Computed values

MgTa3Ru4 (space group No. 139) | r²SCAN | energy above hull 0.0 meV/atom | cohesive energy 6.83 eV/atom | states at Fermi level 0.43 per eV per atom | unenhanced Sommerfeld coefficient 8.16 mJ/(mol K²) | density 13.15 g/cm³ | formation energy with spin-orbit coupling -0.493 eV/atom
Zr2AgAu (space group No. 99) | r²SCAN | energy above hull 0.0 meV/atom | cohesive energy 4.79 eV/atom | states at Fermi level 0.52 per eV per atom | unenhanced Sommerfeld coefficient 4.88 mJ/(mol K²) | density 10.15 g/cm³ | formation energy with spin-orbit coupling -0.381 eV/atom
NbAs (space group Cmcm) | PBEsol+DMFT | electronic heat capacity coefficient γ 2.218 mJ/(mol K²); vs observed: NbAs (I41md): Sommerfeld coefficient 0.09 mJ/(mol K²) (below 7 K, by thermal relaxation calorimetry, on three single crystals together)
ordered Ba0.75Sr0.25Mg2 (space group No. 160) | r²SCAN | energy above hull 13 meV/atom | cohesive energy 1.89 eV/atom | states at Fermi level 1.05 per eV per atom | unenhanced Sommerfeld coefficient 7.44 mJ/(mol K²) | density 2.87 g/cm³
CaLa4Al2 (space group No. 166) | r²SCAN | energy above hull 67 meV/atom | cohesive energy 3.79 eV/atom | states at Fermi level 0.73 per eV per atom | unenhanced Sommerfeld coefficient 12.11 mJ/(mol K²) | density 4.85 g/cm³
Pu4AsBr5 (space group No. 12) | r²SCAN+rVV10 | energy above hull 17 meV/atom | cohesive energy 4.17 eV/atom | states at Fermi level 1.18 per eV per atom | unenhanced Sommerfeld coefficient 27.9 mJ/(mol K²) | density 7.95 g/cm³ | formation energy with spin-orbit coupling -1.575 eV/atom
BaMo6S8 (space group No. 148) | r²SCAN | energy above hull 0.0 meV/atom | cohesive energy 5.03 eV/atom | states at Fermi level 0.22 per eV per atom | unenhanced Sommerfeld coefficient 8.0 mJ/(mol K²) | density 5.34 g/cm³
Ti5Pd5Cu2 (space group No. 12) | r²SCAN | energy above hull 61 meV/atom | cohesive energy 4.76 eV/atom | states at Fermi level 0.58 per eV per atom | unenhanced Sommerfeld coefficient 16.3 mJ/(mol K²) | density 8.36 g/cm³
Ho2CoIn8 (space group No. 123) | r²SCAN | vibrational entropy (50 K) 74 J/(mol K) | vibrational entropy (100 K) 200 J/(mol K) | vibrational entropy (200 K) 368 J/(mol K) | vibrational entropy (298 K) 474 J/(mol K) | vibrational entropy (600 K) 663 J/(mol K) | vibrational entropy (1000 K) 803 J/(mol K)
NiPdZn2As2 (space group No. 115), -1.5% uniaxial strain along [100] | PBEsol+DMFT | electronic heat capacity coefficient γ 5.412 mJ/(mol K²)
TiIrAl5 (space group No. 123) | r²SCAN | energy above hull 35 meV/atom | cohesive energy 4.86 eV/atom | states at Fermi level 0.40 per eV per atom | unenhanced Sommerfeld coefficient 6.58 mJ/(mol K²) | density 5.51 g/cm³ | formation energy with spin-orbit coupling -0.598 eV/atom
Ba3Au2Zn2 (space group Immm) | r²SCAN | energy above hull 16 meV/atom | cohesive energy 2.81 eV/atom | states at Fermi level 0.67 per eV per atom | unenhanced Sommerfeld coefficient 11.13 mJ/(mol K²) | density 7.04 g/cm³ | formation energy with spin-orbit coupling -0.540 eV/atom